Simulation summary

Formula, Symmetry, Case, Functional, Remark, Result, measured
MgBeZn4S6, "Cm, monoclinic", -, PET-OMat-S (machine-learned potential), -, cell volume per atom 20 Å³ per atom, -
K2Hg3Cd3Po4Te3, "P3, trigonal", -, r²SCAN+rVV10, -, cell volume per atom 35 Å³ per atom, -
"Pm-3m LaAlO3(110), distorted by relaxation, on Fm-3m Pt(110)", -, -, r²SCAN+rVV10, this method missed its lab check, film electronic permittivity (out-of-plane) 4.47, -
LuCmSe3, Cmcm, -, r²SCAN+rVV10, -, energy above the hull (EAH) 0.0 meV per atom; E_coh 5.45 eV/atom; density 8.66 g/cm3; total magnetization 0.00 μB per formula unit; E_form (SOC) -2.068 eV/atom, -
BeCdGe2P4, I-4, holes, HSE06 with spin–orbit coupling, -, "S (900 K, doping 1e+18 cm⁻³) 667 μV/K; S (900 K, doping 1e+19 cm⁻³) 470 μV/K; S (900 K, doping 1e+20 cm⁻³) 282 μV/K; S (900 K, doping 1e+21 cm⁻³) 130 μV/K", -
K2Cu3As4O12, C2/m, -, r²SCAN+U, -, potassium electric field gradient (V_zz) 1.69 ×10²¹ V/m²; potassium electric field gradient (EFG) asymmetry parameter 0.83; modulus of the potassium nuclear quadrupole coupling e²Qq/h 2.46 MHz; highest ν_NQR(K) 1.37 MHz, -
ZrTe5, Cmcm, "(010) surface, ending in 2 Te over Te", r²SCAN+rVV10, -, cleavage energy 17.3 meV/Å²; isotropic surface stress f (tensile positive) -0.1 N/m, -
Zr2WN2, I4/mmm, (001) surface, r²SCAN, -, surface energy per unit area 1.5 J/m^2, -
C5H9NO6P2S, "P-1, triclinic", -, HSE06, -, calculated direct gap E_g^dir 4.89 eV; calculated band gap including spin-orbit coupling 4.83 eV, -
Y3C(013) surface, "Immm, orthorhombic", -, r²SCAN+rVV10, -, surface energy per unit area 1.2 J/m^2, -
CaCdAl8O14, C2, -, r²SCAN, -, length of lattice vector a 12.73 angstrom; b lattice parameter 8.875 angstrom; cell parameter along the c axis 5.425 angstrom; density 3.336 g/cm3; average nearest-neighbor distance ⟨d_NN⟩ 1.793 angstrom; angle β between the conventional lattice vectors a and c 105.8 deg, -
thoreaulite (SnTa2O6), -, Ti(Ta) defect, HSE06, -, transition level ε(−1/−2) measured from the VBM 2.32 eV; transition level ε(−1/−2) measured down from the CBM 0.71 eV, -
La3Al, Pm-3m, -, r²SCAN, -, nearest-neighbour bond length d(La–Al) 3.53 angstrom; NN La–La separation 3.53 angstrom, -
Mg3Zr4, "P63/m, hexagonal", -, r²SCAN, -, optical absorption per unit volume of a small spherical particle in water between 400 and 700 nm 13 μm²/μm³; optical absorption per unit volume of a small spherical particle in water between 700 and 1350 nm 4.6 μm²/μm³, -
Dy3SbO3, "C2/m, monoclinic", -, r²SCAN shifted to the HSE06 gap, -, refractive index for 589 nm light polarised at an angle of 14° to the a-axis 2.85; refractive index at 589 nm for light polarized along b 3.44; refractive index n for 589 nm light polarised at 42° to the c axis 3.18, -
Na2Ga2O2SeS, "Pm, monoclinic", -, r²SCAN, -, selenium electric field gradient (V_zz) -21.7 ×10²¹ V/m²; selenium electric field gradient (EFG) asymmetry parameter 0.50; sulfur electric field gradient (V_zz) -9.86 ×10²¹ V/m²; sulfur electric field gradient (EFG) asymmetry parameter 0.90; modulus of the sulfur nuclear quadrupole coupling e²Qq/h 16.5 MHz; highest ν_NQR(S) 9.33 MHz, -
La6InSb2Te3, "C2/m, monoclinic", -, r²SCAN+rVV10, -, ω_p 2.30 eV; root mean square (RMS) electron velocity on the Fermi surface 4.25 ×10⁵ m/s; ρ_0 × λ 42.4 ×10⁻¹⁶ Ω m²; lowest free-carrier plasma energy 2.05 eV; ħω_p (max) 2.45 eV; ρλ product along the best axis 38.2 ×10⁻¹⁶ Ω m², -
Sr2CuSn3, Fmmm, -, r²SCAN, -, absorptive part ε_2 of the interband dielectric function averaged from 800 to 2500 nm 16, -
CuAu-ordered Ga2AsP, -, "P(i) defect, optimal growth conditions for forming the defect", r²SCAN with HSE06 band edges, -, midgap formation energy 3.42 eV, -
Be2Ge2PAs3, C2, -, HSE06, -, hole effective mass (harmonic mean over directions) 0.210 m0, -
spinel iron chromite, -, -, HSE06, -, B_0 196 GPa, bulk modulus = 197 GPa (chromite)
Cu3Au-type MnPt3, -, -, r²SCAN, -, stiffness matrix element C11 317 GPa; stiffness matrix element C12 185 GPa; stiffness matrix element C44 118 GPa, -
La2Pd3AuAl4, "P-4m2, tetragonal", -, r²SCAN, -, ε_2^inter(3 eV) 4.8; ε_2^inter(5 eV) 6.5, -
In2Si2S5O, "Cm, monoclinic", -, PBEsol, without LO-TO splitting, ω_max(Γ) 822 1/cm, -
Ba3TaAs3O(001) surface, "Pnma, orthorhombic", -, r²SCAN+rVV10, -, surface energy per unit area 0.4 J/m^2, -
zirconium silicon sulfide, "P4/nmm, tetragonal", -, HSE06, -, calculated energy gap 0.0 eV, "band gap = 0 eV (tetragonal layered, metallic, no gap)"
Ti4Nb2Zn3C3, "C2/c, monoclinic", -, r²SCAN, -, ω_p 2.33 eV; root mean square (RMS) electron velocity on the Fermi surface 2.53 ×10⁵ m/s; ρ_0 × λ 24.8 ×10⁻¹⁶ Ω m²; lowest free-carrier plasma energy 1.94 eV; ħω_p (max) 2.53 eV; ρλ product along the best axis 21.1 ×10⁻¹⁶ Ω m², -
ZrCoRuSn, "F-43m, cubic", -, r²SCAN, -, lightness (L*) 75; color parameter b* 0.00, -
NbMoSe, P4/nmm, -, rev-vdW-DF2, -, calculated energy gap 0.0 eV, -
V5RuGa2, P-4m2, -, r²SCAN, "metallic, and in good metals electrons carry most of the heat", ratio of bulk to shear moduli (K/G) 2.27; P-wave velocity V_P 6.45 km/s; speed of sound (transverse waves) 3.40 km/s; average acoustic velocity 3.80 km/s; T_D 477 K; minimum phonon thermal conductivity 1.3 W/(m K), -
K3RbAg2Sb2, "Pm, monoclinic", -, MACE-MPA-0 (machine-learned potential), -, enthalpy of formation -0.4 eV/atom, -
2H-WSe2, P63/mmc, Cu on W's site, r²SCAN+rVV10 with HSE06 band edges, -, transition level ε(+1/0) measured from the VBM 0.05 eV; transition level ε(+1/0) measured down from the CBM 1.45 eV; transition level ε(0/−1) measured from the VBM 0.68 eV; transition level ε(0/−1) measured down from the CBM 0.82 eV; transition level ε(−1/−2) measured from the VBM 1.06 eV; transition level ε(−1/−2) measured down from the CBM 0.44 eV, -